Simulation summary

NaAgCdSe2 [P3m1] by HSE06 -> volume per atom 24.6 Å³/atom
NpCo2Si2 [I4/mmm] by LDA -> volume per atom 13.7 Å³/atom
monoclinic BaFeNpO₅ [C2/c, no. 15] by r2SCAN+U -> volume per atom 16.1 Å³/atom
Tl2VI4Cl2 [C2/m] by r2SCAN+U+rVV10 -> volume per atom 32.6 Å³/atom
orthorhombic SmAgAs₂ [Pnma, no. 62] by r2SCAN -> volume per atom 21.3 Å³/atom
monoclinic ScO₂ [C2/m, no. 12] by r2SCAN+rVV10 -> volume per atom 10.4 Å³/atom
triclinic GaPOS₃ [P1, no. 1], +2.4% uniaxial strain along [001] by r2SCAN+rVV10 -> volume per atom 20.7 Å³/atom
tetragonal AgCd₂InS₄ [I4̄2m, no. 121] by r2SCAN+rVV10 -> volume per atom 24.6 Å³/atom
orthorhombic TaTiW₂ [Imm2, no. 44] by PBEsol -> volume per atom 16.1 Å³/atom
hexagonal HfZnIn [P6₃/mmc, no. 194] by PBEsol -> volume per atom 18.6 Å³/atom
rhombohedral CeHI₂ [R3m, no. 160] by rVV10 -> volume per atom 29.3 Å³/atom
orthorhombic FeScTaO₅ [Pbca, no. 61] by r2SCAN+U -> volume per atom 12.9 Å³/atom
orthorhombic C₆H₈N₄ [Pna2₁, no. 33] by r2SCAN+rVV10 -> volume per atom 8.0 Å³/atom [experiment: volume = 8.45 Å³/atom (100 K, diffraction)]
orthorhombic Mo₂BC [Cmcm, no. 63] by r2SCAN+D3 -> volume per atom 10.2 Å³/atom
tetragonal Mg₁₄CdZnO₁₆ [I4/mmm, no. 139] by HSE06 -> volume per atom 9.6 Å³/atom
tetragonal NbMnNi₂ [I4/mmm, no. 139] by PBEsol -> volume per atom 12.2 Å³/atom